Computed values

Calculations on LaAu4Ag (F-43m) with WC yield a density of states within about 0.4 eV of the Fermi level of 0.504 states/eV per atom. Calculations on SrCaNb2O6 (#123) (1 + 1 superlattice) with TASK yield a density of states within about 0.4 eV of the Fermi level of 0.244 states/eV per atom. With r2SCAN+SOC, we obtain for a neutral Xe interstitial in Y6RhIn2 (#189) (27-atom cell) a density of states within about 0.4 eV of the Fermi level of 0.974 states/eV per atom. With GAM, we obtain for a neutral O vacancy (3-fold site) in MgRh2BiO6 (#146) (40-atom cell) (remark: doubtful: the average over energy may be far from the value at the Fermi level itself, and can even change the other way) a density of states within about 0.4 eV of the Fermi level of 0.330 states/eV per atom. With DFT-PBEsol, we obtain for a neutral Ag vacancy in Mg3AgIn (#221) (30-atom cell) a density of states within about 0.4 eV of the Fermi level of 0.342 states/eV per atom. With DFT-PBEsol, we obtain for HfMn2Cu2Zn (#44) a density of states within about 0.4 eV of the Fermi level of 0.845 states/eV per atom, a shear modulus (Hill average) of 78.75 GPa, a Young's modulus (Hill average) of 205.7 GPa, a highest zone-centre vibration of the computed cell of 359.8 cm⁻¹, a Poisson's ratio (Hill average) of 0.306 and a longitudinal speed of sound in a polycrystal of 5.250 km/s. Calculations on FeCo11Ni3Cu3 (#143) (far pair) with HISS (remark: doubtful: the run may have ended in a false, metastable or unconverged electronic or spin state) yield a density of states within about 0.4 eV of the Fermi level of 0.261 states/eV per atom, a spin polarisation near the Fermi level of -22.91 %, a net spin moment of the cell of 53.52 μB and a largest spin moment on one atom of 3.352 μB. Calculations on Ca2NbO3 (#12) with hybrid DFT (HSE06) (remark: doubtful: a missing or small moment may come from starting with too little spin, or none) yield a density of states within about 0.4 eV of the Fermi level of 0.198 states/eV per atom. With DFT-PBEsol, we obtain for a neutral Zn-on-Ni antisite (11-fold site) in ZrNi5Zn7 (C2) (26-atom cell) a density of states within about 0.4 eV of the Fermi level of 0.556 states/eV per atom. With DFT (LDA), we obtain for Re substituting for V in A15 V3Ge (Pm-3n) (1 in 24) a density of states within about 0.4 eV of the Fermi level of 1.228 states/eV per atom. Calculations on ZrAg4 (#87) with MS0 yield a density of states within about 0.4 eV of the Fermi level of 0.417 states/eV per atom. Calculations on Ag3Y6Al2In (Immm) (on the lattice of Mg3Y6Al2In) with DFT (r2SCAN) yield a density of states within about 0.4 eV of the Fermi level of 0.633 states/eV per atom. Calculations on Rh2NiIn3 (#164) with WC yield a density of states within about 0.4 eV of the Fermi level of 0.554 states/eV per atom. With OFR2, we obtain for RhFeBi2O8 (#65) a density of states within about 0.4 eV of the Fermi level of 0.439 states/eV per atom, a spin polarisation near the Fermi level of -11.43 % and a largest spin moment on one atom of 3.763 μB. Calculations on a 2D sheet of NbMo3S8 with rMS-RPBEl yield a density of states within about 0.4 eV of the Fermi level of 0.308 states/eV per atom. Calculations on Nb6MoRu (#47) with MS-PBEl yield a density of states within about 0.4 eV of the Fermi level of 0.736 states/eV per atom. With r2SCAN+D3(BJ)-ATM, we obtain for a neutral Sn vacancy (4-fold site) in Rh3Sn7 (#229) (40-atom cell) a density of states within about 0.4 eV of the Fermi level of 0.338 states/eV per atom. With AM05, we obtain for Pb4Fe3O8Cl (P4/mmm) (at 3 GPa) a density of states within about 0.4 eV of the Fermi level of 0.431 states/eV per atom, a spin polarisation near the Fermi level of -50.16 % and a largest spin moment on one atom of 3.598 μB. In the lab, Pb4Fe3O8Cl (P4/mmm) at ambient pressure shows an ordered moment of 3.94 μB (for Fe, 10 K, neutron powder diffraction). Calculations on ZnWSe4 (#15) with rVV10 yield a density of states within about 0.4 eV of the Fermi level of 0.291 states/eV per atom. With DFT (r2SCAN), we obtain for a neutral H interstitial in Ba7BiSb2O2 (#139) (24-atom cell) a density of states within about 0.4 eV of the Fermi level of 0.315 states/eV per atom. With DFT (r2SCAN), we obtain for In9SnBi2 (#123) a density of states within about 0.4 eV of the Fermi level of 0.510 states/eV per atom. With GFN1-xTB (tight binding), we obtain for SnGe11 (#21) (-0.5% biaxial strain in the (010) plane) a density of states within about 0.4 eV of the Fermi level of 0.065 states/eV per atom, an energy relative to the unstrained cell of 0.427 meV/atom and a mean in-plane stress, positive in tension of -0.540 GPa. Calculations on YCu2Ga2 (#139) with DFT (LDA) yield a density of states within about 0.4 eV of the Fermi level of 0.484 states/eV per atom. Calculations on a neutral Ga vacancy in HfRuPdGa (#119) (32-atom cell) with DFT (r2SCAN) yield a density of states within about 0.4 eV of the Fermi level of 0.367 states/eV per atom. Calculations on Al5Zn (Pmma) with DFT (r2SCAN) yield a density of states within about 0.4 eV of the Fermi level of 0.369 states/eV per atom. Calculations on a neutral Ag-on-Au antisite (10-fold site) in Au7Ag2In2 (C2/m) (33-atom cell) with DFT (r2SCAN) yield a density of states within about 0.4 eV of the Fermi level of 0.295 states/eV per atom. With hybrid DFT (HSE06), we obtain for a neutral Pd-on-Si antisite defect (site 3 of 4) in Hf2PdNiSi4 (#6) (32-atom cell) a density of states within about 0.4 eV of the Fermi level of 0.366 states/eV per atom. Calculations on HfZrV4 (#216) with mBEEF yield a density of states within about 0.4 eV of the Fermi level of 1.861 states/eV per atom. Calculations on V4Cr (#166) with DFT-PBEsol yield a density of states within about 0.4 eV of the Fermi level of 1.317 states/eV per atom. Calculations on Y2Ni4Si2AsP (#38) with rMS-RPBEl yield a density of states within about 0.4 eV of the Fermi level of 0.480 states/eV per atom and an energy of mixing from YNi2SiP and YNi2SiAs in the I4mm structure of -0.325 meV/atom. Calculations on substitutional Li on the In site in L12 Ag3In (1 in 8) with DFT (LDA) yield a density of states within about 0.4 eV of the Fermi level of 0.289 states/eV per atom. Calculations on a neutral Al vacancy (12-fold site) in Ti2CoAl2 (#107) (25-atom cell) with vdW-DF3-opt1 yield a density of states within about 0.4 eV of the Fermi level of 0.947 states/eV per atom.